Calculated properties

crystal  space group  system  method  result  experimental value
rock-salt ZrN  No. 225  -  r2SCAN+rVV10, for the best-conducting or the mean polarisation  lowest plasmon excitation energy (polarization-averaged or polarized along the best-conducting direction) 3.25 eV  -
AlB2-type HfB2  -  under an applied pressure of 2.5 GPa  PET-OMAD-S (machine-learned potential)  average volume per atom 10 Å^3/atom  HfB2 (P6/mmm) at ambient pressure: volume 9.90 Å³/atom (diffraction)
L10 TiGa  P4/mmm  -  r2SCAN  B0 128 GPa  -
ScRu2Si2  No. 139  -  PBEsol  direction-averaged CLTE (PBEsol, full QHA, T = 300 K) 7.2 ppm/K; fraction of the positive thermal expansion canceled by negative-Grüneisen modes at room temperature (PBEsol) 2 %; magnitude of the PBEsol mean coefficient of linear thermal expansion αL at room temperature 6.9 ppm/K  -